SrFeO3 (cubic perovskite, Pm-3m, Z = 1) was studied experimentally, and its unit cell volume equals 57.11 Å³.

TiP2S6 (Fdd2, 72 atoms per cell, diffraction) was studied experimentally, and its unit cell volume equals 1737 Å³.

LuCrO4 (I41/amd, Z = 4, X-ray diffraction) was studied experimentally, and its unit cell volume equals 304.9 Å³.

As measured, BeO (bromellite, wurtzite type, P63mc, 4 atoms per cell) is found to have a unit cell volume of 27.2 Å³.

As measured, VOF3 (P21/c, Z = 4, 183 K, diffraction) is found to have a unit cell volume of 260.4 Å³.

SmAuPb (CaIn2 type, P63/mmc, Z = 2, X-ray powder diffraction) was studied experimentally, and its unit cell volume equals 147.5 Å³.

As measured, NiH4C6SN2Cl2 (Pmma, 32 atoms per cell, 293 K, diffraction) is found to have a unit cell volume of 399 Å³.

Nd2Ti2O7 (P21, Z = 4, 293 K, diffraction) was studied experimentally, and its unit cell volume equals 539.2 Å³.

As measured, C6H8O2N3Br (P21/c, Z = 4, 293 K, diffraction) is found to have a unit cell volume of 852.6 Å³.

USiS (P4/nmm, Z = 2, diffraction) was studied experimentally, and its unit cell volume equals 117.6 Å³.

As measured, UOS (PbFCl type, P4/nmm, Z = 2) is found to have a unit cell volume of 98.5 Å³.

As measured, Tm3InN (Pm-3m, Z = 1, powder, X-ray diffraction) is found to have a unit cell volume of 104.4 Å³.

Re2Te5 (Pbca, 84 atoms per cell, diffraction) was studied experimentally, and its unit cell volume equals 2405 Å³.

LaGe3Rh (I4mm, Z = 2, 300 K, neutron powder diffraction) was studied experimentally, and its unit cell volume equals 196.2 Å³.

Tl2Cr2O7 (P-1, 22 atoms per cell, diffraction) was studied experimentally, and its unit cell volume equals 367.9 Å³.

SnCr3N (cubic antiperovskite, Pm-3m, Z = 1) was studied experimentally, and its unit cell volume equals 62.76 Å³.